Formula; Space group; System; Functional; Remark; Result; lab value
Hf6CoSi2; P-62m, No. 189; -; r2SCAN; -; "bare Drude plasma energy 3.71 eV; smallest eigenvalue of the unscreened plasma frequency tensor 2.43 eV; lowest plasmon frequency 18.51 eV; opaque-surface solar absorptance α_sol 44 %; luminous transmittance of a 10 nm thick film 24 %; hyperbolic window width 0.00 eV"; -
epsilon-indium monoselenide; -; +1% uniaxial strain along [11-20]; MACE-MPA-0+D3(BJ) (machine-learned potential); without LO-TO splitting; maximum zone-center phonon frequency (no LO-TO splitting) 222 cm^-1; unstrained InSe (P-6m2): highest zone-centre phonon = 226 cm⁻¹ (Raman scattering)
ScSiO; R-3m, No. 166; -; HSE06; -; ΔE_f -2.18 eV atom⁻¹; -
Nb2WSi2; P4/mbm, No. 127; -; MACE-MPA-0 (machine-learned potential); -; average volume per atom 15.2 A^3/atom; -